DFT results

* orthorhombic CaMg2Ir in Cmcm, orthorhombic, (001) biaxial strain, ε∥ = +1%, ε⊥ = 0: r2SCAN density of states within about 0.2 eV of the Fermi level 0.392 states/eV per atom, energy relative to the unstrained cell 1.627 meV/atom, mean in-plane stress, positive in tension 1.206 GPa
* tetragonal Pd5Ag4 in I4/mmm, tetragonal, (100) surface plane, 8.4 Å thick film: r2SCAN density of states within about 0.2 eV of the Fermi level 0.696 states/eV per atom
* trigonal Mn2Rh3Ge in P-3m1, trigonal, pressurized to 3 GPa: PBEsol density of states within about 0.2 eV of the Fermi level 0.309 states/eV per atom, spin polarisation near the Fermi level 55.61 %, largest spin moment on one atom 3.590 μB, magnetocrystalline anisotropy (positive for an easy axis) 0.023 meV/atom, magnetocrystalline anisotropy per volume (positive for an easy axis) 0.280 MJ/m³, orbital moment of the most magnetic element 0.022 μB
* tetragonal Zr2MoGe2 in P4/mbm, tetragonal, (100) surface plane, 13.6 Å thick film: vdW-DF3-opt2 density of states within about 0.2 eV of the Fermi level 0.722 states/eV per atom
* hexagonal Mn4GaC2As in P-6m2, hexagonal, pressurized to 3 GPa: LDA density of states within about 0.2 eV of the Fermi level 0.663 states/eV per atom, spin polarisation near the Fermi level -21.54 %, largest spin moment on one atom 1.644 μB
* orthorhombic Ba2ZnAl in Imm2, orthorhombic, (100) biaxial strain, ε = -1.5%: HSE06 (remark: doubtful: the k-mesh, or the interpolation on it, may be too coarse) density of states within about 0.2 eV of the Fermi level 0.525 states/eV per atom, mean Fermi velocity 4.354 10⁵ m/s, energy relative to the unstrained cell 2.937 meV/atom
* tetragonal HfAuAg in I4mm, tetragonal: LAK density of states within about 0.2 eV of the Fermi level 0.556 states/eV per atom, mean Fermi velocity 2.502 10⁵ m/s
* monoclinic MnCoPd2Ni2 in P2/m, monoclinic, +1.5% strain applied along the [010] axis: HISS (remark: doubtful: it relaxed to a cell whose proportions differ from the given one's by over 8%) density of states within about 0.2 eV of the Fermi level 0.207 states/eV per atom, spin polarisation near the Fermi level -8.15 %, largest spin moment on one atom 4.286 μB, energy relative to the unstrained cell -52.15 meV/atom, uniaxial stress, positive in tension 2.318 GPa
* monoclinic NbWS4 in C2/m, monoclinic: rVV10 density of states within about 0.2 eV of the Fermi level 0.539 states/eV per atom, shear modulus (Hill average) 31.24 GPa, Young's modulus (Hill average) 77.72 GPa, Poisson's ratio (Hill average) 0.244
* orthorhombic HfZr3C2N2 in Pmmm, orthorhombic, in the unit cell of HfTi3C2N2: PBEsol density of states within about 0.2 eV of the Fermi level 0.230 states/eV per atom
* orthorhombic La2PdCu in Amm2, orthorhombic: HSEsol density of states within about 0.2 eV of the Fermi level 0.770 states/eV per atom, mean Fermi velocity 3.792 10⁵ m/s
* Cu (copper): PBEsol density of states within about 0.2 eV of the Fermi level 0.296 states/eV per atom, mean Fermi velocity 10.96 10⁵ m/s, shear modulus (Hill average) 58.58 GPa, Young's modulus (Hill average) 157.1 GPa, elastic constant C11 204.4 GPa, elastic constant C12 144.6 GPa [observed: shear modulus 46 GPa (298 K, annealed), Young's modulus 130 GPa (fcc, 298 K), C11 167 GPa (fcc, 300 K, electromagnetic acoustic resonance), C12 121.4 GPa (fcc)]
* cubic LaCd2 in Fd-3m, cubic: HSE06 density of states within about 0.2 eV of the Fermi level 0.501 states/eV per atom
* LiPdH in P4/mmm: r2SCAN density of states within about 0.2 eV of the Fermi level 0.137 states/eV per atom
* cubic Pb2FeWO6 in Fm-3m, cubic, in the unit cell of Ba2FeWO6: AM05 density of states within about 0.2 eV of the Fermi level 0.262 states/eV per atom, spin polarisation near the Fermi level -100 %, largest spin moment on one atom 3.691 μB
* Pt2AgAu in P2/m, +1% biaxial strain in the (001) plane: r2SCAN density of states within about 0.2 eV of the Fermi level 0.472 states/eV per atom, mean Fermi velocity 6.435 10⁵ m/s, energy relative to the unstrained cell 3.383 meV/atom, mean in-plane stress, positive in tension 3.042 GPa